Simulation summary

Calculations on monoclinic bismuth tungstate (Bi2WO6) (space group C2/m) with r2SCAN yield a nearest neighbours (W–O) of 1.77 Å and a nearest neighbours (Bi–O) of 2.29 Å.
Calculations on Ta2NbSb (space group P42/mmc) with r2SCAN yield a unscreened plasma energy of free electrons of 2.55 eV, a lowest plasmon of 20.51 eV, a sunlight absorbed by an opaque piece of 42 %, a daylight through a 10 nm film of 17 %, a width of hyperbolic range of 0.00 eV and a mean interband ε2 from 800 to 2500 nm of 44.
Calculations on tetragonal BaTiO3(100) on PbS(110) with r2SCAN+rVV10 with HSE06 band edges yield a valence offset (film less substrate) of -2.55 eV.
With r2SCAN, we obtain for trigonal InN2Sc (space group P-3m1) a theoretical band gap of 0.75 eV.
With r2SCAN+rVV10, we obtain for orthorhombic As2CdEu2 (space group Cmc2_1) a volume of 26.6 Å³/atom. In experiments on As2CdEu2 (Cmc21), the volume is 28.06 Å³/atom (150 K, diffraction).
Calculations on K8Co3O8 (space group C2/m) with r2SCAN+U yield a nearest neighbours (Co–O) of 1.71 Å and a nearest neighbours (K–O) of 2.64 Å.
Calculations on monoclinic BaO2Pb2Te (space group P2_1/m) with r2SCAN+rVV10 yield an electrons per atom (filled shells, O 2p) of 5.1, a band centre from the valence band top (filled shells, O 2p) of -2.58 eV, an electrons per atom (filled shells, Te 5s) of 1.8, a band centre from the valence band top (filled shells, Te 5s) of -9.92 eV, an electrons per atom (filled shells, Te 5p) of 4.7 and a band centre from the valence band top (filled shells, Te 5p) of -1.21 eV.
With r2SCAN, we obtain for Ga replacing Sc in amorphous O60Sc40 (mean over sites) (remark: the same calculation in HSE06 failed its lab check; a learned potential made the glass) a transition level above valence band (+1/0) of 0.13 eV, a transition level above valence band (0/-1) of 4.17 eV, a transition level above valence band (-1/-2) of 3.36 eV and a transition level above valence band (0/-2) of 3.77 eV.
With r2SCAN+rVV10, we obtain for amorphous Si0.72Mg0.28O0.86N0.57 (remark: a learned potential made the glass; this method failed its lab check; its conductivities tend to be low) a Allen-Feldman thermal conductivity at 300 K of 1.16 W/(m K) and a thermal diffusivity at 300 K of 0.545 mm²/s.
With MACE-MPA-0 (machine-learned potential), we obtain for monoclinic C4VW2Zr (space group C2/m) a lowest optical phonon at the zone centre (negative if imaginary) of 75.82 cm⁻¹.
With HSE06, we obtain for interstitial H in CsAsSe2 (space group Pbca) a transition level above valence band (+1/-1) of 0.99 eV and a transition level below conduction band (+1/-1) of 1.01 eV.
With r2SCAN, we obtain for tetragonal In4PtZn (space group P4/mmm) (remark: metallic, and in good metals electrons carry most of the heat) a bulk over shear modulus of 2.40, a longitudinal sound speed of 3.55 km/s, a transverse sound speed of 1.84 km/s, a mean sound speed of 2.06 km/s, a Debye temperature of 218 K and a minimum lattice thermal conductivity of 0.51 W/(m K).
With r2SCAN, we obtain for Mo3CrGa2C2 (space group P3m1) an electrons per atom (filled shells, Mo 4d) of 5.2, a band centre from the Fermi level (filled shells, Mo 4d) of -3.44 eV, an electrons per atom (filled shells, Cr 3d) of 5.0, a band centre from the Fermi level (filled shells, Cr 3d) of -2.41 eV, an electrons per atom (filled shells, Ga 4s) of 1.1 and a band centre from the Fermi level (filled shells, Ga 4s) of -6.74 eV.
Calculations on monoclinic GaIn3N4 (space group Cm) with r2SCAN yield a rms displacement along one axis at 0 K (In) of 0.034 Å, a rms displacement along one axis at 0 K (Ga) of 0.037 Å and a rms displacement along one axis at 0 K (N) of 0.052 Å.
Calculations on BaErCuSe3 (space group Cmcm) with r2SCAN+rVV10 (remark: 4f levels left out) yield an energy above hull of 0.0 meV/atom and a density of 6.69 g/cm³.
Calculations on Ba2UNpO6 (space group P-1) with r2SCAN+U yield a formation energy of -3.48 eV/atom.
Calculations on hexagonal GaNiZr (space group P-62m) with r2SCAN yield a shear modulus of 84 GPa and a Young's modulus of 214 GPa.
With r2SCAN, we obtain for BeZn2P2 (space group P42/nmc) a Young's modulus of 115 GPa.
Calculations on monoclinic Br4KNaRb2 (space group P2/m) with r2SCAN+rVV10 yield a quadrupole coupling size (Na) of 0.437 MHz and a highest NQR line (Na) of 0.219 MHz.
Calculations on CdI2-type TiCl2 (space group P-3m1) with r2SCAN+U+rVV10 yield an electron mass (in the ab plane) of 4.7 m_e and an electron mass (along c) of 15 m_e.
With r2SCAN+U, we obtain for monoclinic BaCoCuF6 (space group C2) a nearest neighbours (Cu–F) of 1.91 Å, a nearest neighbours (Co–F) of 2.00 Å and a nearest neighbours (Ba–F) of 2.60 Å.
With r2SCAN, we obtain for hexagonal vanadium monosulfide (VS) (space group P-6m2) an elastic constant C13 of 88.89 GPa, an elastic constant C33 of 439.6 GPa, an elastic constant C44 of 133.1 GPa, a Poisson's ratio (Hill average) of 0.207, a longitudinal speed of sound in a polycrystal of 8.166 km/s and a transverse speed of sound in a polycrystal of 4.964 km/s.
With r2SCAN with HSE06 band edges, we obtain for a N self-interstitial in orthorhombic Ga2InN3 (space group Cmc2_1) (remark: further charges may be stable) a unpaired electrons (charge +3) of 0.00, a unpaired electrons (charge +2) of 1, a unpaired electrons (charge +1) of 2 and a unpaired electrons (charge 0) of 1.
With r2SCAN, we obtain for tetragonal CaN4SrTi2 (space group P4mm) a formation energy of -1.61 eV/atom.